Values from experiment

By experiment, one obtains for UPb3 (Pm-3m, 4 atoms per cell, polycrystal, 295 K, X-ray diffraction) a unit cell volume of 110.1 Å³.

Measurements on BeO (hexagonal, P63mc, 4 atoms per cell) yield a unit cell volume of 27.76 Å³.

By experiment, one obtains for ErRhSn (Fe2P type, P-62m, 9 atoms per cell, X-ray diffraction) a unit cell volume of 182.6 Å³.

By experiment, one obtains for LiLuF4 (I41/a, Z = 4, single crystal) a unit cell volume of 276.1 Å³.

Measurements on Rb2B3SbO8 (P21/c, Z = 4, 293 K, diffraction) yield a unit cell volume of 737.2 Å³.

Measurements on Ge2Sb2Te5 (alloy, P-3m1, 9 atoms per cell, X-ray diffraction) yield a unit cell volume of 262.2 Å³.

By experiment, one obtains for HgSO4 (Pmn21, Z = 2, diffraction) a unit cell volume of 151.8 Å³.

By experiment, one obtains for SrWO4 (scheelite type, I41/a, Z = 4) a unit cell volume of 347.3 Å³.

By experiment, one obtains for Cs2KYF6 (Fm-3m, Z = 4, diffraction) a unit cell volume of 842.6 Å³.

By experiment, one obtains for C9H6NO (P-1, 34 atoms per cell, diffraction) a unit cell volume of 334.4 Å³.

Measurements on Sb (A7, R-3m, hexagonal axes, 6 atoms per cell, 293 K) yield a unit cell volume of 180.1 Å³.

Measurements on Mn3Al2Si3O12 (spessartine (garnet), Ia-3d, 160 atoms per cell, 298 K) yield a unit cell volume of 1565 Å³.

Measurements on V3Sb (Cr3Si type (A15), Pm-3n, Z = 2) yield a unit cell volume of 119.1 Å³.

Measurements on AuPb2 (C16, I4/mcm, Z = 4) yield a unit cell volume of 304.7 Å³.

By experiment, one obtains for CoF3 (VF3 type, R-3c, hexagonal axes, 24 atoms per cell) a unit cell volume of 290.2 Å³.

By experiment, one obtains for MnH2C6SO4 (C2/c, Z = 4, 296 K, diffraction) a unit cell volume of 704.1 Å³.

Measurements on Tl6TeO12 (R-3, hexagonal axes, Z = 3, diffraction) yield a unit cell volume of 759 Å³.

By experiment, one obtains for AuBe (FeSi type (B20), P213, 8 atoms per cell) a unit cell volume of 101.8 Å³.

By experiment, one obtains for N2 (P63/mmc, Z = 2, 45 K) a unit cell volume of 93.81 Å³.

Measurements on Bi2O3 (P21/c, 20 atoms per cell, diffraction) yield a unit cell volume of 329.4 Å³.

By experiment, one obtains for SrGa2S4 (orthorhombic layered, Fddd, 224 atoms per cell, single crystal, 293 K, Fddd setting, single-crystal XRD) a unit cell volume of 5222 Å³.

By experiment, one obtains for LaSn (Cmcm, 8 atoms per cell, single crystal, single-crystal X-ray diffraction) a unit cell volume of 250.1 Å³.

By experiment, one obtains for B7H13C2N2O13 (P-1, 74 atoms per cell, 293 K, diffraction) a unit cell volume of 658.1 Å³.

Measurements on V3Sn (Pm-3n, 8 atoms per cell, polycrystal, powder X-ray diffraction) yield a unit cell volume of 124.3 Å³.

Measurements on Zr2Si (I4/mcm, Z = 4, diffraction) yield a unit cell volume of 232.7 Å³.

By experiment, one obtains for Rb2Pd(IBr2)2 (I4/mmm, Z = 2) a unit cell volume of 638 Å³.

Measurements on BeH8N2F4 (Pnma, 60 atoms per cell, diffraction) yield a unit cell volume of 471.9 Å³.

By experiment, one obtains for Ca2FeCuSO3 (P4/nmm, Z = 2, 300 K, synchrotron powder X-ray diffraction) a unit cell volume of 219.4 Å³.

By experiment, one obtains for SiC (P3m1, Z = 14, diffraction) a unit cell volume of 289.8 Å³.

Measurements on Hg2Co2SF6 (cubic, Fd-3m, 88 atoms per cell) yield a unit cell volume of 1262 Å³.

By experiment, one obtains for C10H6Br4Cl2HgN2 (P-4b2, Z = 2, single crystal, 293 K, single-crystal X-ray diffraction) a unit cell volume of 778 Å³.

Measurements on Fe3B7O13Cl (congolite, R3c, hexagonal axes, Z = 6) yield a unit cell volume of 1353 Å³.